With DFT (r2SCAN), we obtain for CdGa4P4Se (R3m) (on the lattice of CdGa4As4Se) (remark: without LO-TO splitting) a highest zone-center phonon frequency of 341 cm⁻¹.
With DFT (r2SCAN), we obtain for ordered In0.8Ga0.2As0.6Sb0.4 (R3m) (under an applied pressure of 6 GPa) (remark: without LO-TO splitting) a highest zone-center phonon frequency of 246 cm⁻¹.
Calculations on CaLaPd2Si4 (Amm2) with PET-OMat-S (machine-learned potential) (remark: without LO-TO splitting) yield a highest zone-center phonon frequency of 366 cm⁻¹.
With DFT (r2SCAN), we obtain for Cd2STe (Pmn21) (at 1 GPa) (remark: without LO-TO splitting) a highest zone-center phonon frequency of 275 cm⁻¹.
With DFT (r2SCAN), we obtain for La3NbO7 (C2221) (remark: has imaginary modes; without LO-TO splitting) a highest zone-center phonon frequency of 784 cm⁻¹.
Calculations on ordered Sc0.25Al0.75N (R3m) with r2SCAN+D3(BJ) (remark: without LO-TO splitting) yield a highest zone-center phonon frequency of 841 cm⁻¹.
Calculations on BaV(SO4)2 (R-3) with r2SCAN+U (remark: without LO-TO splitting) yield a highest zone-center phonon frequency of 1162 cm⁻¹.
With DFT (r2SCAN), we obtain for CuGaCr4Se8 (F-43m) (remark: without LO-TO splitting) a highest zone-center phonon frequency of 299 cm⁻¹.
Calculations on AuCu3-type UAl3 with DFT-PBEsol (remark: not the ground state; without LO-TO splitting) yield a highest zone-center phonon frequency of 288 cm⁻¹.
Calculations on KGeO2H (Cmcm) with DFT-PBEsol (remark: without LO-TO splitting) yield a highest zone-center phonon frequency of 1987 cm⁻¹.
Calculations on WB2 (Pmmn) with PET-OMAD-S (machine-learned potential) (remark: without LO-TO splitting) yield a highest zone-center phonon frequency of 746 cm⁻¹.
With DFT-PBEsol, we obtain for chalcopyrite AgGaTe2 (ε = -2.25% along [110], all other strain components zero) (remark: without LO-TO splitting) a highest zone-center phonon frequency of 208 cm⁻¹.
Calculations on Li2Pd3Zn (P4/mmm) with DFT-PBEsol (remark: without LO-TO splitting) yield a highest zone-center phonon frequency of 450 cm⁻¹.
With r2SCAN+D3(BJ), we obtain for CaZnOS (P63mc) (uniaxially strained by +0.75% along [11-20]) (remark: without LO-TO splitting) a highest zone-center phonon frequency of 628 cm⁻¹.
With r2SCAN+U, we obtain for mullite-type YMn2O5 (remark: without LO-TO splitting) a highest zone-center phonon frequency of 704 cm⁻¹.
Calculations on BeAg2TiS4 (I-42m) with DFT-PBEsol (remark: without LO-TO splitting) yield a highest zone-center phonon frequency of 478 cm⁻¹.
Calculations on KMgCuS2 (P2/c) (under an applied pressure of 1.5 GPa) with DFT (r2SCAN) (remark: without LO-TO splitting) yield a highest zone-center phonon frequency of 422 cm⁻¹.
Calculations on MgIn6WO12 (P-1) with r2SCAN+U (remark: without LO-TO splitting) yield a highest zone-center phonon frequency of 696 cm⁻¹.
With DFT (r2SCAN), we obtain for Heusler Co2FeGa (remark: without LO-TO splitting) a highest zone-center phonon frequency of 267 cm⁻¹.
With MACE-MPA-0 (machine-learned potential), we obtain for CsSnFBr2 (P21/m) (under an applied pressure of 6 GPa) (remark: without LO-TO splitting) a highest zone-center phonon frequency of 426 cm⁻¹.
Calculations on TaCr2Co5 (Cmmm) with DFT-PBEsol (remark: without LO-TO splitting) yield a highest zone-center phonon frequency of 285 cm⁻¹.
Experiment gives unstrained SiO2 (P42/mnm) a highest zone-centre phonon of 966.2 cm⁻¹ (Raman). With DFT (r2SCAN), we obtain for coesite (SiO2) (C2/c) (biaxially strained by -1% in the (010) plane) (remark: without LO-TO splitting) a highest zone-center phonon frequency of 1235 cm⁻¹.
Calculations on ScZr3N4 (Cmmm) with DFT-PBEsol (remark: without LO-TO splitting) yield a highest zone-center phonon frequency of 537 cm⁻¹.
Calculations on CoGe2 (Fm-3m) (with the lattice vectors of CoSi2) with DFT (LDA) (remark: without LO-TO splitting) yield a highest zone-center phonon frequency of 310 cm⁻¹.
With DFT-PBEsol, we obtain for ScCu2GaO4 (P-3m1) (biaxially strained by +1.5% in the (0001) plane) (remark: without LO-TO splitting) a highest zone-center phonon frequency of 740 cm⁻¹.
With MACE-MPA-0 (machine-learned potential), we obtain for FeAlSi (C2/m) (remark: without LO-TO splitting) a highest zone-center phonon frequency of 351 cm⁻¹.
Calculations on MoSbBi (I4/mmm) (under an applied pressure of 2 GPa) with rVV10 (remark: without LO-TO splitting) yield a highest zone-center phonon frequency of 224 cm⁻¹.
Calculations on ScCdNi4 (F-43m) (uniaxially strained by +1% along [001]) with DFT (r2SCAN) (remark: without LO-TO splitting) yield a highest zone-center phonon frequency of 341 cm⁻¹.
Calculations on SrAl(PO4)2 (P-3m1) with DFT (r2SCAN) (remark: has imaginary modes; without LO-TO splitting) yield a highest zone-center phonon frequency of 1084 cm⁻¹.
With DFT (r2SCAN), we obtain for Ag2SiSe3 (P21/c) (uniaxially strained by -2.4% along [010]) (remark: without LO-TO splitting) a highest zone-center phonon frequency of 463 cm⁻¹.
Calculations on Cu2CdPbSTe3 (Cm) with DFT-PBEsol (remark: without LO-TO splitting) yield a highest zone-center phonon frequency of 287 cm⁻¹.
With SevenNet-0 (machine-learned potential), we obtain for TaRu3Co2 (P-6m2) (remark: without LO-TO splitting) a highest zone-center phonon frequency of 262 cm⁻¹.